First-principles data

PBEsol run on Nb3Se4 [P63/m] finished: bulk modulus = 85 GPa
r2SCAN+rVV10 run on film of P6_3/mmc K3P(0001) on Pnma GdScO3(110) finished: work of separation = 1.03 J/m², shortest distance across = 2.60 Å, interface dipole = 0.405 eV
rVV10 run on Ga6Te5Se [Cm], sheet, 1 layer finished: cleavage energy = 0.34 J/m2
r2SCAN+rVV10 run on film of P4/mbm Hf3Si2(111) on Pnnm RuP2(001) finished: shortest distance across = 2.28 Å, interface dipole = -0.98 eV
r2SCAN + SOC run on Fe1 Ga6 La1 [P4/mmm, #123] finished: orbital moments (spins along a, Fe) = 0.052 μB
r²SCAN run on CaxCe1−xRh2 (x = 0.75) [Fd-3m, #227], random solid solution finished: mixing energy = -21.6 meV/atom, interaction parameter = -0.345 eV per shared site, net spin moment = 0.00 μB/atom, density = 8.50 g/cm³, volume above Vegard's law = -0.2 %
r²SCAN run on Ir1 Ru2 Sc3 [P4/mmm, #123] finished: absorption of a small sphere in water (400 to 700 nm) = 16 μm²/μm³, absorption of a small sphere in water (700 to 1350 nm) = 7.8 μm²/μm³
r²SCAN run on Cu2 Mg1 S4 Si1 [I-42m, #121] finished: formation energy = -0.86 eV/atom
r²SCAN run on H5 K2 Na3 [C2/m, #12] finished: electron density of states mass = 0.67 m_e, effective density of conduction states at 300 K = 1.4e+19 per cm³, distance to the next conduction band = 1.01 eV, hole mass = 2.9 m_e, hole density of states mass = 4.9 m_e, effective density of valence states at 300 K = 2.8e+20 per cm³
r²SCAN run on SrPd6Sn4 [P-6m2] finished: field gradient Vzz (Sr) = -1.78 ×10²¹ V/m², field gradient's asymmetry (Sr) = 0.00, quadrupole coupling size (Sr) = 13.1 MHz, highest NQR line (Sr) = 2.18 MHz
r²SCAN run on Cu3SbSe4 [I-42m] finished: volume = 22.7 Å³/atom [experimental value: volume 22.59 Å³/atom (diffraction)]
r²SCAN run on Sc5Si4 [Pnma] finished: formation energy = -0.82 eV/atom
r2SCAN+U run on Cd1 Cu1 O6 Pt2 [Cmmm, #65] finished: density = 9.61 g/cm³, energy above competing phases = -23 meV/atom
r2SCAN+rVV10 run on ScO2 [C2/m] finished: magnetic moment = 0.00 μB/atom
r2SCAN+rVV10 run on Ca1 Cl4 F16 Sr1 [P422, #89] finished: volume = 15.7 Å³/atom
r²SCAN run on Ca5Ni3 [I4/mcm] finished: unscreened plasma energy of free electrons = 2.06 eV, least unscreened plasma energy over polarisations = 1.94 eV, lowest plasmon = 8.56 eV, plasmonic quality −ε1/ε2 at 633 nm = 0.41, sunlight absorbed by an opaque piece = 40 %, daylight through a 10 nm film = 32 %